CsHg [P1̄] by r2SCAN -> volume 48.8 Å³ per atom
InAl2Se3 [C2/m] by SevenNet-0+D3(BJ) (machine-learned potential) -> volume 25.6 Å³ per atom
CuNaSe [P6₃/mmc] by PET-OMat-S (machine-learned potential) -> volume 20.5 Å³ per atom; vs observed: CuNaSe (P4/nmm): volume = 19.11 Å³/atom (diffraction)
ordered Hf₀.₅Zr₀.₅In [P4/mmm] by r2SCAN -> volume 21.6 Å³ per atom
NiP₂U [I4/mmm] by r2SCAN -> volume 16.2 Å³ per atom
AsBIn₃Sb₃ [R3m] by SG4 -> volume 28.5 Å³ per atom
Fe₄SSb₄Se₃ [P1], under 10 GPa pressure by r2SCAN -> volume 16.4 Å³ per atom
Al₄SiW₂ [C2/m] by r2SCAN -> volume 14.5 Å³ per atom
O₉Ru₂ScSr₃ [P2₁/c] by r2SCAN -> volume 12.5 Å³ per atom
HfSe₆SnZr [P312], (0001) biaxial strain, ε = -1.5% by rVV10 -> volume 26.0 Å³ per atom
AgCRhY₂ [P4/mmm] by r2SCAN -> volume 19.3 Å³ per atom
BeCsP [P4/nmm] by r2SCAN -> volume 32.3 Å³ per atom
Ni5ZnP [P4/mmm] by r2SCAN -> volume 11.2 Å³ per atom
Sr2ScPaS6 [P21/c] by r2SCAN+rVV10 -> volume 24.5 Å³ per atom
Na₂S₃Zr [C2/m] by B3LYP -> volume 21.8 Å³ per atom
AgAl₅Zn₆ [C2/m] by r2SCAN -> volume 15.4 Å³ per atom